Task: estimate the DFT (r2SCAN) result for Li2Tl2US4 (C2/m).
Answer: energy above the convex hull 27 meV atom⁻¹, energy of cohesion 4.01 eV atom⁻¹, mass per unit volume 6.18 g cm⁻³ and formation energy with SOC -1.239 eV atom⁻¹

Task: estimate the r²SCAN + SOC result for p-type conduction in TlP5 (Pmc2_1) (remark: The undoped crystal's own electrons and holes change the coefficient by 10 μV/K or more up to 10¹⁸ per cm³ at 900 K, and the second set's often at heavier doping and lower temperature too. Those values hang on the gap, and on giving electrons and holes the same relaxation time. r2SCAN usually makes a gap too narrow. HSE06 gives these bands a gap of 1.67 eV).
Answer: largest ratio of power factor to scattering time at 300 K 13 ×10¹⁰ W/(m K² s), largest ratio of power factor to scattering time at 600 K 26 ×10¹⁰ W/(m K² s) and largest ratio of power factor to scattering time at 900 K 32 ×10¹⁰ W/(m K² s)

Q: What does hybrid DFT (HSE06) give for In2Ga3P5 (Imm2)?
A: The ΔEf is -0.42 eV atom⁻¹.

Q: What does DFT (r2SCAN) give for LaInGe2 (P4/mmm)?
A: The plasma frequency is 7.07 eV, the square root of the mean-square Fermi velocity is 9.97 ×10⁵ m/s, the resistivity–mean free path product (ρλ) is 10.4 ×10⁻¹⁶ Ω m², the lowest Drude plasma frequency is 6.69 eV, the maximum Drude plasma frequency is 7.26 eV and the product of bulk resistivity and mean free path (ρ0λ) along the optimal axis is 9.87 ×10⁻¹⁶ Ω m².

Q: What does DFT (r2SCAN) give for CaZnO2 (Pnma)?
A: The bulk elastic modulus is 109 GPa.

Q: What does DFT (r2SCAN) give for Y2Ir5InGa2 (P4/mbm)?
A: The unscreened plasma energy of the conduction electrons is 3.88 eV, the smallest eigenvalue of the unscreened plasma frequency tensor is 2.67 eV, the lowest plasmon energy ħω_pl is 13.18 eV, the quasi-static Q_LSPR (−ε1/ε2) at 633 nm is 0.01, the solar absorptance at zero transmittance is 41 % and the visible transmittance T_vis at a film thickness of 10 nm is 26 %.

Q: What does DFT (r2SCAN) give for CaAl2TiO6 (R-3)?
A: The conduction-band effective mass is 2.64 mₑ.

Q: What does DFT (r2SCAN) give for BaZnSn3 (I4mm)?
A: The average volume per atom is 28.7 A^3/atom.

Task: estimate the DFT (r2SCAN) result for Y2RuAl3 (R-3m).
Answer: principal component of the electric field gradient at the aluminum site -1.91 ×10²¹ V/m², (Vxx − Vyy)/Vzz at the Al site 0.29, modulus of the aluminum nuclear quadrupole coupling e²Qq/h 6.77 MHz and position of the highest-frequency peak in the aluminum NQR spectrum 2.00 MHz

Q: What does SCAN give for PrLuSe3 (Cmcm)?
A: The ΔEf is -2.10 eV atom⁻¹.

Task: estimate the DFT (r2SCAN) result for Hf4Co3Rh (R-3m).
Answer: resistivity–mean free path product along the worst axis 18.5 ×10⁻¹⁶ Ω m² and current spin polarization 38 %

Q: What does CHGNet 0.3.0 (machine-learned potential) give for RbCdCl2Br (P4/mmm) (+1% [001] uniaxial strain)?
A: The average volume per atom is 31.7 A^3/atom.

Q: What does AK13 give for C32H22CuN8O4S4 (P1) (at 2 gigapascals)?
A: The max. atomic spin moment ms is 0.370 μB.

Task: estimate the DFT (r2SCAN) result for YCu8Al4 (I4/mmm).
Answer: width of the hyperbolic frequency range 0.00 eV and mean ε2 over 800–2500 nm (interband only, no Drude term) 49

Task: estimate the r²SCAN+rVV10 result for BeHCl (Cmc2_1).
Answer: maximum zone-center phonon frequency without the nonanalytic correction 2072 cm^-1, frequency of the most intense Raman mode in the 120–400 cm⁻¹ range 155 cm^-1, Raman scattering efficiency of the strongest peak in the 120–400 cm⁻¹ range 44.0 10⁻⁹ per cm and steradian, peak area of the strongest Raman mode in the 120–400 cm⁻¹ region normalized to the area of the entire spectrum 13 % and total Raman efficiency S_tot in the 120–400 cm⁻¹ window without LO lines 76.2 10⁻⁹ per cm and steradian

Task: estimate the hybrid DFT (HSE06) result for Cd2PdCuP2 (P-6m2).
Answer: DOS within ~0.2 eV of EF 0.325 states/eV per atom

Q: What does DFT (r2SCAN) give for the (10-1) surface of TiW (P21/m) (ending in Ti2W over TiW2)?
A: The Δz of surface W (positive away from the slab center) is -0.25 Å.

Q: What does HSE06 + SOC give for electron carriers in ZrMo2O8 (P-3m1)?
A: The Seebeck coefficient at 300 K and a carrier concentration of 1e+18 cm⁻³ is -561 uV/K, the Seebeck coefficient at 300 K and a carrier concentration of 1e+19 cm⁻³ is -366 uV/K, the Seebeck coefficient at 300 K and a carrier concentration of 1e+20 cm⁻³ is -192 uV/K and the Seebeck coefficient at 300 K and a carrier concentration of 1e+21 cm⁻³ is -69 uV/K.

Task: estimate the DFT (r2SCAN) result for AgCuInGaTe4 (I-4).
Answer: high-frequency dielectric constant ε∞ (r2SCAN) 11.02

Q: What does DFT (r2SCAN) give for Y3Au3Ga8 (C2/m)?
A: The resistivity–mean free path product along the worst axis is 31.7 ×10⁻¹⁶ Ω m².

Task: estimate the DFT (r2SCAN) result for an oxygen–gallium defect pair (O(i)–Ga(Si)) in zincblende SiGe (ordered alloy structure).
Answer: binding energy (Ga(Si)′ + O(i)× ⇌ (Ga(Si)-O(i))′, positive = bound) -0.01 eV

Q: What does DFT (r2SCAN) give for K2NaRhF6 (Fm-3m)?
A: The average volume per atom is 14.4 A^3/atom.
As measured, it has a volume of 14.62 Å³/atom (diffraction).

Q: What does hybrid DFT (HSE06) give for CaFe2O4-type SrY2O4?
A: The phonon thermal conductivity in the direction of highest conductivity at 300 K from HSE06 Boltzmann transport calculations is 6.68 W m-1 K-1 and the increase in lattice thermal conductivity on isotopic purification at 300 K (HSE06) is 0.25 %.

Task: estimate the DFT (r2SCAN) result for Mg4PdGa2 (Cmmm).
Answer: ratio of absorption cross-section to particle volume for a small sphere suspended in water at wavelengths of 400 to 700 nm 15 μm²/μm³ and ratio of absorption cross-section to particle volume for a small sphere suspended in water at wavelengths of 700 to 1350 nm 3.6 μm²/μm³

Q: What does DFT (r2SCAN) give for CuO (P42/mmc)?
A: The energy separation to the next valence band of the same spin is 0.30 eV.

Task: estimate the hybrid DFT (HSE06) result for a (101) slab of Nb4BSi (P4/mcc) (slab thickness = 3.8 Å).
Answer: work function φ 3.74 eV

Q: What does DFT (r2SCAN) give for Ba2TbNbO6 (I4/m)?
A: The pressure dependence ∂νi/∂P of the highest-frequency vibration is 6.3 cm-1/GPa, the Grüneisen parameter of the highest-frequency mode is 1.14, the min. Grüneisen γ (modes ≥ 50 cm-1) is 0.4 and the bulk modulus is 144 GPa.

Task: estimate the r²SCAN+rVV10 result for CsLiGeP2 (C2/m).
Answer: modulus of the lithium nuclear quadrupole coupling e²Qq/h 0.085 MHz, position of the highest-frequency peak in the lithium NQR spectrum 0.043 MHz, principal component of the electric field gradient at the germanium site -0.88 ×10²¹ V/m², (Vxx − Vyy)/Vzz at the Ge site 0.26, modulus of the germanium nuclear quadrupole coupling e²Qq/h 4.19 MHz and position of the highest-frequency peak in the germanium NQR spectrum 0.694 MHz

Q: What does DFT (r2SCAN) give for BaMgTe2O7 (Ama2)?
A: The rms displacement of Ba along the a axis at 298 K is 0.088 Å, the root-mean-square displacement of barium atoms along b at 298 K is 0.092 Å, the square root of the c-axis mean-square displacement (MSD) of Ba at 298 K is 0.082 Å, the rms displacement of Mg along the a axis at 298 K is 0.072 Å, the root-mean-square displacement of magnesium atoms along b at 298 K is 0.086 Å and the square root of the c-axis mean-square displacement (MSD) of Mg at 298 K is 0.073 Å.

Q: What does mBEEF give for RuRhAl12 (Amm2)?
A: The DOS within ~0.4 eV of EF is 0.317 states/eV per atom.

Task: estimate the hybrid DFT (HSE06) result for YGa2AlN4 (Pm).
Answer: calculated bandgap energy 2.57 eV

Task: estimate the DFT (r2SCAN) result for PdAg2Au8 (C2/m).
Answer: DOS at the Fermi level (SOC included) 0.29 per eV per atom